DFT results

Q: What does PET-OMAD-S (machine-learned potential) give for 2H-carborundum (P6_3mc, No. 186)?
A: The isotropic average of the lattice thermal conductivity tensor at 300 K is 498.8 W m⁻¹ K⁻¹, the in-plane (⊥ c) lattice thermal conductivity at 300 K is 531.1 W m⁻¹ K⁻¹, the κ_L along the c axis at 300 K is 434.2 W m⁻¹ K⁻¹ and the lattice thermal conductivity (κ_xx + κ_yy + κ_zz)/3 at 300 K with one isotope per element is 561.1 W m⁻¹ K⁻¹.
In experiments on SiC (4H, P63mc), the thermal conductivity is 4.9 W/(cm K) (298 K, high purity). In experiments on SiC (6H, P63mc), the thermal conductivity is 490 W/(m K) (single crystal, in the basal plane, 300 K, n-type, N impurity 1e17 per cm3, longitudinal heat flow) and the thermal conductivity is 273 W/(m K) (single crystal, along c, 300 K, semi-insulating).

Q: What does r²SCAN give for B1 zinc(II) oxide (-0.75% [001] uniaxial strain)?
A: The isotropic average of the lattice thermal conductivity tensor at 300 K is 11.28 W m⁻¹ K⁻¹, the in-plane (⊥ c) lattice thermal conductivity at 300 K is 11.30 W m⁻¹ K⁻¹, the κ_L along the c axis at 300 K is 11.26 W m⁻¹ K⁻¹ and the lattice thermal conductivity (κ_xx + κ_yy + κ_zz)/3 at 300 K with one isotope per element is 11.45 W m⁻¹ K⁻¹.
In experiments on unstrained ZnO (P63mc), the thermal conductivity is 60 W/(m K) (ceramic, 298 K, 0.5% porosity), the thermal conductivity is 42 W/(m K) (in the basal plane, 295 K, time-domain thermoreflectance) and the thermal conductivity is 54 W/(m K) (single crystal, along c, 300 K).

Task: estimate the GGA-PBEsol result for Mg2SeTe (R-3m) (at 4 GPa) (remark: doubtful).
Answer: isotropic average of the lattice thermal conductivity tensor at 300 K 5.397 W m⁻¹ K⁻¹, in-plane (⊥ c) lattice thermal conductivity at 300 K 5.183 W m⁻¹ K⁻¹, κ_L along the c axis at 300 K 5.825 W m⁻¹ K⁻¹ and lattice thermal conductivity (κ_xx + κ_yy + κ_zz)/3 at 300 K with one isotope per element 5.546 W m⁻¹ K⁻¹

Q: What does PET-MAD-S 1.6 (machine-learned potential) give for cubic ordered Mg0.75Cd0.25Te (P-43m, No. 215) (-1.5% [111] uniaxial strain)?
A: The isotropic average of the lattice thermal conductivity tensor at 300 K is 6.886 W m⁻¹ K⁻¹, the in-plane (⊥ c) lattice thermal conductivity at 300 K is 6.974 W m⁻¹ K⁻¹, the κ_L along the c axis at 300 K is 6.710 W m⁻¹ K⁻¹ and the lattice thermal conductivity (κ_xx + κ_yy + κ_zz)/3 at 300 K with one isotope per element is 7.077 W m⁻¹ K⁻¹.

Task: estimate the GGA-PBEsol result for niobium iron antimonide half-Heusler.
Answer: isotropic average of the lattice thermal conductivity tensor at 300 K 28.30 W m⁻¹ K⁻¹ and lattice thermal conductivity (κ_xx + κ_yy + κ_zz)/3 at 300 K with one isotope per element 28.57 W m⁻¹ K⁻¹
As measured, it has a thermal conductivity of 17 W/(m K) (polycrystal, 295 K).